Computed values

ordered Sr0.5Ca0.5Ga2O4 (Imm2) (T = 300 K) was studied in r²SCAN, where its lattice thermal conductivity along the a axis within a single 100 nm grain equals 1.5 W/m·K, its b-axis κph within one 100 nm crystallite equals 1.4 W/m·K and its κL along c in a single 100 nm grain equals 1.5 W/m·K.
B5O3N3 (Pmmn) was studied in AFQMC on cohesion (against r²SCAN), where its AFQMC correction to the cohesive energy equals -0.08 eV atom⁻¹.
CaLa2Pd (Pnma) was studied in r²SCAN, where its saturation magnetization equals 0.044 T and its spin polarisation P(EF) equals -3 %.
Within r²SCAN + SOC, n-type conduction in NaAlSi (P4/nmm) (remark: The undoped crystal's own electrons and holes change the coefficient by 10 μV/K or more up to 10²⁰ per cm³ at 300 K, up to 10²⁰ at 600 K and up to 10²⁰ at 900 K, and the second set's often at heavier doping and lower temperature too. Those values, of which some even have their sign reversed, hang on the overlap, and on giving electrons and holes the same relaxation time. r2SCAN can close a real gap. HSE06 gives these bands no gap) is found to have a Seebeck coefficient at room temperature and a carrier concentration of 1e+18 cm⁻³ of 42 uV/K, a Seebeck coefficient at room temperature and a carrier concentration of 1e+19 cm⁻³ of 41 uV/K, a Seebeck coefficient at room temperature and a carrier concentration of 1e+20 cm⁻³ of 36 uV/K and a Seebeck coefficient at room temperature and a carrier concentration of 1e+21 cm⁻³ of -21 uV/K.
Within MACE-MPA-0 (machine-learned potential), VTaO4 (I41md) is found to have an atomic volume of 11.6 Å³/atom.
Within r²SCAN, ordered VCoSi0.25Ge0.75 (P-43m) (at a pressure of 8 GPa) is found to have a calculated Eg of 0.86 eV.
Ca3MgSe4 (Cmmm) was studied in r²SCAN+rVV10, where its E_f equals -2.09 eV atom⁻¹.
ordered MgSn0.5Si0.5N2 (I-42m) (ε = +1% along [001], all other strain components zero) was studied in DSH, where its calculated Eg equals 3.18 eV.
Within r²SCAN+U, Cs2Cu3NiF10 (P-1) is found to have a valence-band effective DOS at room temperature of 4e+20 cm^-3, an E(VB) − E(VB−1) in the spin channel of the valence-band maximum of 0.55 eV and a splitting between the highest spin-up and highest spin-down valence states of 0.51 eV.
The (010) surface of CsDyCdTe3 (Cmcm) (ending in half a plane of Cs over 2 Te) was studied in r²SCAN+rVV10 (remark: 4f levels left out), where its scalar surface stress ½ Tr f (positive if tensile) equals 0.0 N/m.
As measured, HfS1.6Se0.4 (alloy, P-3m1) has a band gap of 1.73 eV (300 K, optical absorption edge). Within mTASK, Hf5S8Se2 (C2/m) is found to have a calculated Eg of 1.91 eV.
Cs3UF8 (P63mc) was studied in r²SCAN+U, where its E(VB) − E(VB−1) in the spin channel of the valence-band maximum equals 0.00 eV and its splitting between the highest spin-up and highest spin-down valence states equals 0.29 eV.
Within r²SCAN, Ni3MnTe4 (P-3m1) is found to have a density ρ of 7.64 g/cm³, an energy of cohesion of 3.51 eV atom⁻¹ and a density of states at the Fermi energy of 0.384 per eV per atom.
MgAl5 (P1) was studied in r²SCAN, where its bulk elastic modulus equals 75 GPa.
NaYB8 (Cmmm) was studied in r²SCAN, where its shear modulus G equals 114 GPa and its modulus of elasticity in tension equals 275 GPa.
MgZn3S3Se (Cm) was studied in DD-r²SCANH, where its calculated minimum direct energy gap equals 3.706 eV.
Within r²SCAN, Y5Pt2O12 (C2/m) (remark: may be too low, without LO-TO splitting) is found to have a frequency of the highest phonon mode of 694 cm-1.
VMo2W3 (P4/mmm) was studied in HSE, where its calculated Eg equals 0.00 eV.
Within SevenNet-l3i5 (machine-learned potential), CaPbC4N4S4 (C2) is found to have a lowest optical phonon frequency at Γ (imaginary shown as negative) of 36.72 cm-1.
Within r²SCAN with HSE06 band edges, Y vacancy in YZnPO (R-3m) (in the growth that favours it most) is found to have a defect formation energy ΔHD,q (q = +1, EF = EV) of 4.67 eV, a defect formation energy ΔHD,q (q = 0, EF = EV) of 3.94 eV, a defect formation energy ΔHD,q (q = -1, EF = EV) of 3.97 eV, a defect formation energy ΔHD,q (q = -2, EF = EV) of 4.06 eV and a defect formation energy ΔHD,q (q = -3, EF = EV) of 4.27 eV.
Within r²SCAN+rVV10, YAuTe2 (Amm2) is found to have a shear modulus G of 31.8 GPa, a modulus of elasticity in tension of 81.7 GPa, a Poisson ratio (ν) of 0.28, a density ρ of 8.33 g/cm³, an inverse volume compressibility of 57.2 GPa and an A^U of 1.1.
C8H8Cl2N4 (P-1) was studied in HSE, where its calculated Eg equals 4.11 eV.
LiFeSn2O6 (R3) was studied in r²SCAN (remark: not the ground state), where its atomic volume equals 11.1 Å³/atom.
LaCu3Se3 (P-31m) was studied in r²SCAN, where its electron effective mass in the ab plane equals 0.89 m_0 and its effective electron mass in the c direction equals 0.97 m_0.